| Formula | Space group | Case | Method | Remark | Result | lab value |
|---|---|---|---|---|---|---|
| CaNbF₆ | P1̄ | - | r²SCAN | - | depth of the other spin channel's band edge below the valence band maximum 5.50 eV; opposite-spin conduction band edge above the CBM 0.45 eV | - |
| RbCaFe₄As₄ | P4/mmm | - | r²SCAN | - | shear modulus G 23.8 GPa; E-modulus 61.0 GPa; Poisson's ratio 0.28; theoretical density 5.23 g cm⁻³; bulk modulus under hydrostatic loading 46.2 GPa; universal anisotropy index A^U 0.55 | - |
| HfZrB | P2/m | (001) plane strained biaxially by -0.8% | r²SCAN | - | computed E_g 0.00 eV | - |
| Zr2Ni6Si | C2/m | - | r²SCAN | - | interband contribution to ε_2 at 0.5 eV 97; interband contribution to ε_2 at 0.75 eV 58; interband contribution to ε_2 at 1 eV 47; interband contribution to ε_2 at 1.25 eV 37; interband contribution to ε_2 at 1.5 eV 29; interband contribution to ε_2 at 2 eV 20 | - |
| LaRh₆GeAs₃ | P6̄m2 | - | r²SCAN | metallic, and in good metals electrons carry most of the heat | Pugh's ductility index (B/G) 2.83; longitudinal elastic wave velocity (v_l) 5.26 km/s; transverse acoustic velocity 2.58 km/s; average sound velocity 2.89 km/s; Debye temperature 343 K; κ_ph,min 0.92 W m⁻¹ K⁻¹ | - |
| Fm-3m Ag(100) on I-42d CuBS2(110) | - | - | r2SCAN+rVV10 with HSE06 band edges | this method failed a lab check: a barrier's change between two metals on one substrate | E_c − E_F at the interface 1.09 eV; E_F − E_v at the interface 1.65 eV | - |
| MgNi₂(PO₄)₂ | C2/c | - | r2SCAN+U shifted to the HSE06 gap | - | direct optical absorption onset E_onset at 1 μm⁻¹ 5.04 eV; computed absorption onset energy minus bandgap 0.27 eV; direct optical absorption onset E_onset at 10 μm⁻¹ 5.47 eV; α_dir(589 nm) 0.00 per μm; photovoltaic efficiency limit of a 0.5 μm film from direct optical transitions 0.0 % | - |
| Cu2HfTeSe2 | C2/m | - | r²SCAN | - | computed minimum direct band gap with spin-orbit coupling 0.54 eV | - |
| gamma-Fe₂WO₆ | - | - | r2SCAN+U | - | B_0 206 GPa | - |
| Fe₁₄GaGe (110) | Cmmm | 4 Fe termination above Fe₃Ga | r²SCAN | - | work function φ 3.92 eV | - |
| D019 trinickel aluminide | - | - | r²SCAN | - | E_f -0.41 eV per atom | Ni3Al (Pm-3m): formation enthalpy = -162 kJ/mol (solution calorimetry) |
| Pd₃Au₂Zn₄ | C2/m | - | r²SCAN | - | computed E_g 0.00 eV | - |
| In3Te4 | R-3m | - | r2SCAN+rVV10 | - | ⟨q_Bader⟩(In) 0.80 e; ⟨q_Bader⟩(Te) -0.60 e | - |
| Ag₂HfTeO₆ | Fm3̄m | - | PET-OMat-S+D3(BJ) (machine-learned potential) | - | mean atomic volume 12.6 Å³ per atom | - |
| Ca₂RhCuSn₄ | Amm2 | - | r²SCAN | - | DOS(E_F) 0.34 per eV per atom | - |
| CsPbCoCl₅ | C2/c | - | r2SCAN+U+rVV10 | - | hull distance 84 meV/atom; theoretical density 3.66 g cm⁻³; formation energy with SOC -1.408 eV per atom | - |